formula & space group & case & functional & remark & result & measured \\
\hline
La$_{4}$S$_{2}$SiTe & P2/m & - & HSE06 & - & calculated band gap with SOC 0.00 eV & - \\
La3PdPt2 & R-3c & - & r2SCAN & - & shortest Pd–Pt bond length 2.85 Å; shortest La–Pt bond length 3.01 Å & - \\
rhombohedral Rb4KH5 & R-3m, rhombohedral & - & LDA & doubtful & orientationally averaged effective hole mass (harmonic average) 0.705 m_0 & - \\
BaNb$_{2}$O$_{6}$Ti$_{2}$ & I4/mmm & temperature: 300 & r2SCAN & - & r2SCAN BTE 4ph share of heat-carrying phonon scattering at T = 300 K 6.0 %; r2SCAN BTE mean free path Λ$_{50}$ at 50% thermal conductivity accumulation at 300 K 55.7 nm & - \\
GeSi$_{7}$Ti$_{4}$ & I2$_{1}$2$_{1}$2$_{1}$ & - & r2SCAN & - & ρ$_{a}$(300 K) 14 μΩ·cm; electrical resistivity along the b axis at 300 K 15 μΩ·cm; electrical resistivity along the c axis at 300 K 13 μΩ·cm & - \\
Cl$_{6}$IrKMg & P$\bar{3}$1c & - & r2SCAN+rVV10 & - & K 3p orbital occupancy per atom 6.0; VBM-referenced center of mass of the occupied K 3p partial DOS -12.61 eV; Ir 5d orbital occupancy per atom 7.4; VBM-referenced center of mass of the occupied Ir 5d partial DOS -2.08 eV; Cl 3p orbital occupancy per atom 5.5; VBM-referenced center of mass of the occupied Cl 3p partial DOS -3.10 eV & - \\
NaMnAsO4 & Pnma & - & r2SCAN+U & - & V$_{zz}$(Na) 1.18 ×10²¹ V/m²; sodium electric field gradient (EFG) asymmetry parameter 0.36; Na quadrupolar coupling constant C$_{Q}$ (absolute value) 2.97 MHz; position of the highest-frequency peak in the sodium NQR spectrum 1.52 MHz; V$_{zz}$(Mn) 4.12 ×10²¹ V/m²; manganese electric field gradient (EFG) asymmetry parameter 0.21 & - \\
CaY3Mn4Si4 & P4mm & - & r2SCAN + spin-orbit coupling & - & anisotropy constant K 0.32 MJ/m³; anisotropy energy E$_{ani}$ 0.12 meV per magnetic atom & - \\
Cs3RbAu2Sb2 & Pm & - & r2SCAN+rVV10 shifted to the HSE06 gap & - & RI (long-wavelength limit) 2.67; optical dielectric constant 7.13; refractive index n (λ = 589 nm) 3.55; optical birefringence (λ → ∞) 0.491; birefringence at a wavelength of 589 nm 1.481; direct absorption onset at α = 1 μm⁻¹ 1.71 eV & - \\
CoRuSi$_{3}$V & R3m & 3 GPa & PBEsol & - & mean density of states in a window of roughly ±0.2 eV centred on E$_{F}$ 0.711 states/eV per atom & - \\
TiNi4Au & F-43m & at 10 GPa & PBEsol+DMFT & - & largest lasting magnetic moment of any d shell in the paramagnetic regime 0.102 μB; largest instantaneous d-shell magnetic moment 1.622 μB; quasiparticle mass renormalisation 1.534 & - \\
NaPb$_{2}$Pt & Cmcm & - & r2SCAN & - & Pt 5d orbital occupancy per atom 9.1; platinum 5d band centre (filled states only, Fermi level at zero) -2.91 eV; Pb 6s orbital occupancy per atom 1.7; lead 6s band centre (filled states only, Fermi level at zero) -8.42 eV; Pb 6p orbital occupancy per atom 2.5; lead 6p band centre (filled states only, Fermi level at zero) -2.71 eV & - \\
CsCuS4 & P212121 & - & r2SCAN & - & r2SCAN electronic dielectric constant 5.04 & - \\
ClI$_{2}$In$_{3}$ & I4/mmm & - & r2SCAN+rVV10 & - & energy above the convex hull 97 meV/atom; atomization energy per atom 2.61 eV/atom; density 4.65 g/cm³; formation energy with SOC -0.574 eV/atom & - \\
CsN$_{2}$Nb & Fd$\bar{3}$m & - & r2SCAN & - & bulk modulus B 104 GPa & - \\
ZrGeTe4 & Cmc21 & - & BLYP & it relaxed far from the starting structure & cell volume per atom 63.5 Å^3/atom & volume = 29.04 Å³/atom (150 K, diffraction) \\
BGa$_{3}$P$_{4}$ & I$\bar{4}$2m & 12 GPa & r2SCAN & - & calculated energy band gap 1.27 eV & - \\
Ga$_{2}$Lu$_{3}$O$_{18}$ScSr$_{9}$ & P$\bar{3}$c1 & - & r2SCAN & - & modulus of rigidity 60 GPa; Young's modulus (Y) 151 GPa & - \\
NiAs-type MoN & P63/mmc & N 1s core level, reference: TiN, in space group 225 & r2SCAN & - & core-electron binding energy (CEBE) measured from the Fermi level 397.56 eV; chemical shift of the core level 0.39 eV; initial-state contribution to the core-level shift 0.59 eV; core-level shift due to final-state effects -0.20 eV & - \\
BaCr(PO4)2 & C2/m & at 600 K & r2SCAN+U & - & phonon frequency below which 50% of the heat is carried for a grain size of 100 nm 121 cm^-1; phonon frequency below which 90% of the heat is carried for a grain size of 100 nm 424 cm^-1 & - \\
GdSnZn & P6$_{3}$/mmc & - & r2SCAN & - & largest site-resolved magnetic moment 7.14 μB; μ_0M_s 0.00 T; absolute spin polarisation at the Fermi level 0.00 %; FM stabilisation energy against the most favourable competing order -10 meV per magnetic atom & - \\
KNaPH & P3m1 & - & PBEsol & - & bulk modulus B 19 GPa & - \\
Cr$_{6}$Ge$_{5}$SbTi$_{6}$ & P$\bar{6}$2m & double counting: fixed, kelvin: 600 & PBEsol+DMFT at 600 K with a fixed double counting & - & magnetic-ion character at the poorer band edge in DMFT, set to 0 if gapless or if a wide band determines the gap 0.00 % & - \\
RbCuIrCl6 & C2 & - & HSE06 & - & maximum absolute site-projected moment within Cu spheres 0.68 μB & - \\
AlCaCu$_{4}$ & Cmmm & - & r2SCAN & - & Drude plasma frequency in the a direction 5.6 eV; Drude plasma frequency along b 7.1 eV; c-axis plasma frequency 7.7 eV & - \\
ZnTe(110) with a NbGe$_{2}$(0001) overlayer & - & - & r2SCAN+rVV10 & this method failed a lab check: work of separation & work of interfacial separation 0.875 J/m^2 & - \\
Ti4MoC5 & R-3m & - & r2SCAN & - & bulk modulus B 282 GPa & - \\
CaNbVO6 & P-31c & - & r2SCAN & - & ratio of bulk modulus to shear modulus 2.29; longitudinal wave speed c$_{L}$ 6.70 km/s; shear sound velocity 3.52 km/s; Debye-averaged speed of sound 3.94 km/s; T$_{D}$ 506 K; minimal lattice thermal conductivity (k$_{min}$) 1.4 W m-1 K-1 & - \\
BaO$_{4}$W-II & - & - & r2SCAN & - & cell volume per atom 14.8 Å^3/atom & - \\
AuFe$_{4}$Mo & F$\bar{4}$3m & +2% (001) biaxial strain & LDA & doubtful & magnetization M 0.96 μB per atom & - \\
HfNa$_{2}$NiO$_{4}$ & P2/c & temperature: 300 & Boltzmann equation in r2SCAN+U & without scattering by spins & average lattice thermal conductivity at 300 K (r2SCAN+U) 5.66 W m-1 K-1; κ$_{lat}$ along the lowest-conductivity axis (T = 300 K, BTE, r²SCAN+U) 4.30 W m-1 K-1; lattice thermal conductivity anisotropy κ$_{max}$/κ$_{min}$ at 300 K (r2SCAN+U, BTE) 1.67 & - \\
CuPdSn$_{4}$ & Fmmm & copper-site cadmium, 1/4 substitution & PBEsol & doubtful & substitution energy E$_{sub}$ 0.04 eV & - \\